| Crystal | Symmetry | Case | Theory | Remark | Result | experiment |
|---|---|---|---|---|---|---|
| Sr3Pt2Al2 | Pbcm | - | r²SCAN | - | mean Bader basin volume (Sr) 20.8 Å³; mean Bader basin volume (Pt) 37.6 Å³; mean Bader basin volume (Al) 21.9 Å³ | - |
| Cd₂ZnO₃ | Imm2, orthorhombic | Cd self-interstitial (Cdᵢ) | DD-RSH-CAM | further charges may be stable | transition level above valence band (+2/+1) 1.74 eV; transition level below conduction band (+2/+1) 0.04 eV; transition level above valence band (+1/0) 1.77 eV; transition level below conduction band (+1/0) 0.01 eV | - |
| CuPSe₃ | P4₂/mnm, tetragonal | - | r²SCAN | - | energy above hull 8 meV/atom; cohesive energy 3.11 eV/atom; density 4.47 g/cm³ | - |
| WRu3 | Pmmn | - | HSE06 | - | calculated band gap 0.00 eV | - |
| Sc6NS2 | P21/c | - | r²SCAN | - | nearest neighbours (Sc–N) 2.21 Å; nearest neighbours (Sc–S) 2.57 Å | - |
| ScTi5N6 | C2/m | - | r²SCAN | - | bulk modulus 281 GPa | - |
| Pt₄AgCu₅ | P4/mmm, tetragonal | (101)-oriented surface, film 5.4 angstroms in thickness | LDA | - | density of states within about 0.2 eV of the Fermi level 0.858 states/eV per atom | - |
| Sc3Pd2CuIn3 | P-62m | - | r²SCAN | - | formation energy -0.71 eV per atom | - |
| ZrCd₂ | Fddd, orthorhombic | - | HSE06 | - | calculated band gap 0.00 eV | - |
| NaInCl₄ | Pbcn, orthorhombic | - | G0W0 from r2SCAN (with r2SCAN's spin-orbit coupling added) | - | calculated least direct gap by G0W0 with spin-orbit coupling 6.24 eV; calculated excess of the least direct gap over the band gap by G0W0 with spin-orbit coupling 0.00 eV | - |
| C10H17NO3S | P-1 | - | r2SCAN+rVV10 | - | hole mass (at 6° from the normal to the ac plane) 11 m_e; hole mass (at 5° from c) 23 m_e | - |
| Sr3Ag8TiNb3O13 | P-1 | wavelength: 633, thickness: 10 | r2SCAN+rVV10 | - | least plasma energy over polarisations 0.02 eV; ratio of the second-greatest to the greatest of the three principal plasma energies 0.91; width of the clear window above the lowest plasmon 0.76 eV; reflectance at 633 nm 48 %; plasmonic quality −ε1/ε2 at 633 nm 0.00; lightness L* 61 | - |
| LiNbO3-type LiTaO₃ | - | Mo incorporated on the Li sublattice (Mo_Li) | r2SCAN with HSE06 band edges | further charges may be stable | emission width at 300 K (hole capture at charge +3) 0.70 eV | - |
| Mg₃Hg₂Se₅ | I4̄m2, tetragonal | holes | HSE06 with spin–orbit coupling | - | Seebeck coefficient at 600 K (doping 1e+18 per cm³) 630 μV/K; Seebeck coefficient at 600 K (doping 1e+19 per cm³) 432 μV/K; Seebeck coefficient at 600 K (doping 1e+20 per cm³) 243 μV/K; Seebeck coefficient at 600 K (doping 1e+21 per cm³) 78 μV/K | - |
| LaY₄P₅ | Immm, orthorhombic | - | r²SCAN | - | mean Bader basin volume (La) 20.9 Å³; mean Bader basin volume (Y) 15.3 Å³; mean Bader basin volume (P) 31.5 Å³ | - |
| Ba₃Au₄Al₂ | C2/m, monoclinic | - | r²SCAN | - | field gradient Vzz (Al) 1.41 ×10²¹ V/m²; field gradient's asymmetry (Al) 0.01; quadrupole coupling size (Al) 4.99 MHz; highest NQR line (Al) 1.50 MHz | - |
| SrPt₅Al₂ | Immm, orthorhombic | - | r²SCAN | - | formation energy -0.92 eV per atom | - |
| Ca₂MgPt₂ | Immm, orthorhombic | - | r²SCAN | - | states at Fermi level with spin-orbit coupling 0.42 per eV per atom; cohesive energy with spin-orbit coupling 4.14 eV/atom | - |
| AgNb₃O₈ | C2/c, monoclinic | - | HSE06 | - | calculated smallest direct gap 3.514 eV | - |
| Ni₇AlAs₂ | I4/mmm, tetragonal | - | r²SCAN | - | interband ε2 (0.5 eV) 50; interband ε2 (0.75 eV) 39; interband ε2 (1 eV) 58; interband ε2 (1.25 eV) 44; interband ε2 (1.5 eV) 31; interband ε2 (2 eV) 18 | - |
| NiV₂Te₂O₁₀ | P1̄, triclinic | T/K = 300 | r2SCAN+U | - | lattice thermal conductivity within one 100 nm grain (a) 3.1 W/(m K); lattice thermal conductivity within one 100 nm grain (b) 4.0 W/(m K); lattice thermal conductivity within one 100 nm grain (c) 3.1 W/(m K) | - |
| NbRh₃Ga₂ | P4/mmm, tetragonal | - | r²SCAN | - | mean Bader charge (Nb) 1.13 e; mean Bader charge (Rh) -0.80 e; mean Bader charge (Ga) 0.64 e | - |
| Te | P3₁21, trigonal | +3.6% shear deformation between [112̄0] and [11̄00] | r2SCAN+D3(BJ) | - | calculated smallest direct gap 0.290 eV | unstrained Te (trigonal, P3121): band gap = 0.32 eV (quoted from earlier literature) |
| Ta₂Ti₂GeSi | P4mm, tetragonal | +0.75% shear deformation between [110] and [001] | r²SCAN | - | lowest optical phonon at the zone centre (negative if imaginary) 76.67 cm⁻¹ | - |
| CsGd2CuTeS3 | Cmcm | - | HSE06 | - | calculated least direct gap 2.32 eV; calculated band gap with spin-orbit coupling 2.10 eV | - |
| BN | F-43m | C on N's site next to a vacancy of B | PBE0 | C_N–v_B(+1) can rearrange into a lower defect; C_N–v_B can rearrange into a lower defect | transition level above valence band (+1/0) 0.51 eV | - |
| Hf₃MoZn₂ | Cmmm, orthorhombic | - | r²SCAN | - | formation energy -0.23 eV per atom | - |
| LiTa₃O₈ | C2/c, monoclinic | Ta self-interstitial (Taᵢ) | r2SCAN with HSE06 band edges | further charges may be stable | unpaired electrons (charge +5) 0.00; unpaired electrons (charge +3) 0.00; unpaired electrons (charge +2) 1; unpaired electrons (charge +1) 0.00 | - |
| La₃Ag₃Sc₄Ge₆O₂₄ | I4₁22, tetragonal | temperature: 300 | r²SCAN | - | share of the heat-carrying phonons' scattering that is by four-phonon collisions at 300 K by the Boltzmann equation in r2SCAN 13.1 %; free path beyond which half of the heat is carried at 300 K by the Boltzmann equation in r2SCAN 78.9 nm | - |
| CaPtO₃ (110) covered by Ti₂GaN (0001) | - | - | r2SCAN+rVV10 | this method failed a lab check: work of separation | work of separation 6.35 J/m² | - |
| K3IrO5 | P3121 | - | r2SCAN shifted to the HSE06 gap | - | calculated onset above band gap 0.09 eV; onset of direct absorption at 10 per μm 2.41 eV; direct absorption at 589 nm 0.00 per μm; efficiency of an ideal solar cell 0.5 μm thick by direct absorption 11.5 % | - |
| β-Si₃N₄ | - | C–Hf complex (C_N–Hf_Si) | r²SCAN | some electrons of C_N–Hf_Si(-2) may be the host's own | binding energy (positive if they attract) (C_N(-1) + Hf_Si(-1) → C_N–Hf_Si(-2)) -0.89 eV | - |